Q: What does a hybrid's calculation of manganese's light (HSE06 ΔSCF on r2SCAN+U's structure, scaled to measurement) give for Ba2Ca(BO3)2 (C2/m)?
A: The photon energy of Mn(II) emission is 2.05 eV.